PBEsol+DMFT predicts that CoGe$_3$La [I4mm, No. 107] has an electronic heat capacity coefficient γ of 4.760 mJ/(mol K²). As measured, it has a Sommerfeld coefficient of 4.4 mJ/(mol K²).